{"compound": "rock-salt RbBr", "space_group": "Fm-3m", "method": "DFT (PBEsol)", "a-axis lattice constant [Å]": 6.848, "D_calc [g/cm3]": 3.420, "average nearest-neighbor distance [Å]": 3.424, "mean nearest-neighbour (NN) distance of rubidium for a coordination number of 6 [Å]": 3.424, "experiment": "a = 6.889 Å (fcc, 298 K), density 3.35 g/cm³ (single crystal, 300 K)"}
{"compound": "Li7VN4", "space_group": "P-43m, #215", "method": "DFT (r2SCAN)", "ΔH_f [eV atom⁻¹]": -0.9}
{"compound": "MnFe7", "space_group": "R-3m, #166", "method": "DFT (r2SCAN)", "maximum local magnetic moment [μ_B]": 3.46, "spontaneous magnetization [T]": 2.67, "unsigned degree of spin polarisation at E_F [%]": 64, "energy gain of the FM state over the most stable alternative spin configuration [meV per magnetic atom]": 25}
{"compound": "Li4CuCoO4", "space_group": "P2/m, #10", "system": "+1% (001) biaxial strain, out-of-plane dimension fixed", "method": "MACE-MPA-0 (machine-learned potential)", "strain energy [meV/atom]": 1.444, "average of the two in-plane principal stresses (tension taken as positive) [GPa]": 2.349}
{"compound": "cuprite-type Ag2O", "system": "at 6 GPa", "method": "r2SCANh", "theoretical minimum vertical band gap [eV]": 1.079, "experiment": "Ag2O (Pn-3m) at ambient pressure: band gap 1.2 eV (300 K)"}
{"compound": "epsilon-HfH2", "method": "DFT (LDA)", "remark": "doubtful", "avg. Fermi velocity v_F [10⁵ m/s]": 5.030}
{"compound": "CrCoSi", "space_group": "Pnma, #62", "method": "DFT (r2SCAN)", "B_0 [GPa]": 169}
{"compound": "AuSb4", "space_group": "R-3m, #166", "method": "DFT (r2SCAN)", "magnetic moment per atom [Bohr magnetons per atom]": 0.0}
{"compound": "ZrNF", "space_group": "P2_1/c, #14", "method": "r2SCAN+rVV10", "theoretical E_g^dir [eV]": 3.01}
{"compound": "Laves phase KBi2", "method": "MACE-MPA-0 (machine-learned potential)", "ΔH_f [eV atom⁻¹]": -0.3}
{"compound": "PbBr2", "space_group": "P4_2/mnm, #136", "system": "-0.5% biaxial strain parallel to (001)", "method": "DFT (PBEsol)", "hole eff. mass (directional harmonic avg.) [mₑ]": 1.062, "strain energy [meV/atom]": 0.243, "average of the two in-plane principal stresses (tension taken as positive) [GPa]": -0.152}
{"compound": "(SCl3)(AsF6)", "space_group": "P63", "method": "r2SCAN+D4", "D_calc [g/cm3]": 2.47, "formation energy ΔE_cp relative to the most competing phases [meV/atom]": 49}
{"compound": "CsKH2", "space_group": "P4/mmm", "method": "DFT (PBEsol)", "effective mass of electrons [mₑ]": 0.51}
{"compound": "Y2TaReN6", "space_group": "C2, #5", "method": "hybrid DFT (HSE06)", "theoretical band-gap energy [eV]": 2.8}
{"compound": "LiMgAs", "space_group": "F-43m", "system": "start: r²SCAN", "method": "G₀W₀@r2SCAN", "lowest direct r2SCAN+G0W0 bandgap [eV]": 3.09, "difference between the direct and fundamental band gaps (G0W0 from r2SCAN) [eV]": 0.55}
{"compound": "defect chalcopyrite Hg2SnSe4", "method": "hybrid DFT (HSE06)", "average volume per atom [Å³ per atom]": 29, "experiment": "volume 27.55 Å³/atom (diffraction)"}
{"compound": "Mn5Pt2Ga", "space_group": "I4/mmm, #139", "method": "DFT (r2SCAN)", "D_calc [g/cm3]": 10.54, "formation energy ΔE_cp relative to the most competing phases [meV/atom]": 3, "E_coh [eV atom⁻¹]": 4.29, "total DOS at the Fermi energy [per eV per atom]": 0.47}
{"compound": "SrPbCl4", "space_group": "Pmn2_1, #31", "method": "r2SCAN+rVV10", "ΔH_f [eV atom⁻¹]": -2.2}
{"compound": "Th4Rh7Ge6", "space_group": "Im-3m, #229", "method": "DFT (r2SCAN)", "D_calc [g/cm3]": 10.95, "formation energy ΔE_cp relative to the most competing phases [meV/atom]": 24, "E_coh [eV atom⁻¹]": 5.95, "total DOS at the Fermi energy [per eV per atom]": 0.36}
{"compound": "In2AlN3", "space_group": "P-3m1, #164", "method": "HSE06@PBE", "theoretical minimum vertical band gap [eV]": 2.196}
{"compound": "tetragonal HfO2", "method": "DFT (PBE)", "D_calc [g/cm3]": 10.22, "formation energy ΔE_cp relative to the most competing phases [meV/atom]": 58, "E_coh [eV atom⁻¹]": 7.63, "experiment": "HfO2 (monoclinic, P21/c): cohesive energy 7.81 eV per atom (atomization enthalpy at 298 K, thermochemical cycle); HfO2 (phase not stated): density 10.2 g/cm³"}
{"compound": "AuInP2", "space_group": "C222_1, #20", "method": "r2SCAN+rVV10", "D_calc [g/cm3]": 5.56, "formation energy ΔE_cp relative to the most competing phases [meV/atom]": 141, "E_coh [eV atom⁻¹]": 3.49}
{"compound": "Ca2Ni3F12", "space_group": "P312, #149", "method": "r2SCAN+U", "average volume per atom [Å³ per atom]": 13}
{"compound": "Hg2TiTe4", "space_group": "I-4, #82", "method": "r2SCAN+rVV10", "magnetic moment per atom [Bohr magnetons per atom]": 0.0}